Formula	Symmetry	Case	Theory	Remark	Result	experimental value
tetragonal Ca₂Zn₃Ga₄Al	P4̄m2	-	r2SCAN	-	EFG tensor eigenvalue Vzz for Ca 1.17 ×10²¹ V/m²; quadrupole asymmetry parameter for calcium 0.07; size of the Ca NMR quadrupolar coupling CQ 1.15 MHz; maximum calcium nuclear quadrupole resonance (NQR) frequency 0.247 MHz; EFG tensor eigenvalue Vzz for Al -1.32 ×10²¹ V/m²; quadrupole asymmetry parameter for aluminum 0.00	-
tetragonal Ba₂Cu₂SeSF₂	P4mm	-	r2SCAN	-	high-frequency edge of the phonon DOS 365 cm^-1; highest Γ-point LO phonon wavenumber 365 cm^-1; first moment of the normalized phonon density of states 148 cm^-1; Debye temperature ΘD based on the mean phonon frequency ⟨ω⟩ 283 K; maximum phonon gap 21 cm^-1; ZPE 27.4 meV/atom	-
triclinic C₁₀H₁₂F₆FeN₄O₆S₂	P1̄	-	r²SCAN+rVV10	-	μ0M 0.10 T	-
monoclinic NaWBr₆	C2/c	-	r²SCAN+U+rVV10	-	number of electrons in occupied 5d states per W atom 4.3; number of electrons in occupied 4p states per Br atom 5.3; DOS-weighted average of E − E_VBM over occupied Br 4p states -1.91 eV	-
monoclinic SrNi₄O₈	C2/m	-	r²SCAN+U	-	E_f -1.24 eV/atom	-
orthorhombic Ba₄Se₃S	Pmmm	-	r²SCAN and r²SCAN+rVV10	-	low-frequency dielectric constant 12.3	-
MgSc7Rh2Ag6	I4mm	-	r2SCAN	-	ρ 6.574 g/cc; mean NN distance 2.864 Å; average distance d_avg from Sc to the 14 nearest atoms 3.105 Å; average distance d_avg from Mg to the 14 nearest atoms 3.048 Å	-
orthorhombic Mg₂PtO₄	Imma	-	r2SCAN	-	DOS effective mass md* of the conduction band 2.0 mₑ; NC (300 K) 7.1e+19 cm^-3; energy of the next conduction band above the lowest one 0.00 eV; mh* 1.7 mₑ; hole DOS effective mass 1.7 mₑ; Nv at 300 K 5.6e+19 cm^-3	-
orthorhombic WMo	Cmmm	on the lattice of TaMo	PBEsol+DMFT	-	largest persistent d-electron local moment in the paramagnet 0.000 Bohr magnetons; max. instantaneous d moment 1.739 Bohr magnetons; quasiparticle mass renormalization 1.058	-
monoclinic AlGeO₂N	Cc	-	r2SCAN	-	modulus of rigidity (G) 119 GPa; elastic modulus 299 GPa	-
BaLaFe2O6	P4/mmm	-	MS2	doubtful: the run may have ended in a false, metastable or unconverged electronic or spin state	density of states within about 0.2 eV of the Fermi energy 0.734 states/eV per atom; spin polarization P close to the Fermi level -77.40 %; maximum site-projected spin moment 1.445 Bohr magnetons	-
Cs2UAs2O9	Pmmn	-	r2SCAN	-	V/N 19.4 Å³/atom	volume 19.07 Å³/atom (293 K, diffraction)